| formula | space group | case | functional | remark | result | experiment |
|---|---|---|---|---|---|---|
| CaCoSi2O6 | C2/c | - | DFT (PBE) | - | E_form -2.43 eV atom⁻¹ | - |
| MoI3 | R-3 | - | r²SCAN+U+rVV10 | - | E_form -0.49 eV atom⁻¹ | MoI3 (phase not stated): formation enthalpy = -113 kJ/mol |
| WP | P-6m2 | - | PET-OMAD-S (machine-learned potential) | - | C44 188.4 GPa; Poisson's ratio (Hill) 0.282; longitudinal wave velocity of the polycrystalline aggregate 5.723 km/s; shear sound speed (polycrystalline) 3.153 km/s; ΘD (elastic) 431.6 K | WP (Pnma): Debye temperature = 472 K (single crystal, calorimetric, low-temperature specific heat) |
| Ge | - | - | GFN1-xTB (tight binding) | - | average DOS within approximately ±0.4 eV of the Fermi level 0.060 states/eV per atom | - |
| ordered Sn0.2Si0.3Ge0.5 | Cm | antimony dopant on a germanium site (Sb_Ge) (site 2 of 5), 1 out of 15 | r2SCAN meta-GGA | - | unit-cell parameter a 7.171 Å; b-axis lattice constant 4.127 Å; lattice parameter c 16.85 Å; avg. dopant–NN distance (4 neighbors) 2.712 Å; volume change per atom 2.339 % | - |
| alpha-quartz GeO2 | - | - | r²SCAN, averaged at 300 K | - | average effective mass of holes 8.09 m0 | - |
| cesium indium niobium bromide Cs4InNbBr12 | R-3m | uniaxial [11-20] strain of +1.6% | HSE06@PBE | - | calculated band gap 2.06 eV | - |
| potassium titanium telluride K6TiTe4 | P63mc | - | r2SCAN meta-GGA | the magnetic order is undecided | largest atomic magnetic moment 1.59 μB; Js 0.05 T; magnetic energy difference ΔE = E_other − EFM (lowest-energy other order) 0.0 meV per magnetic atom | - |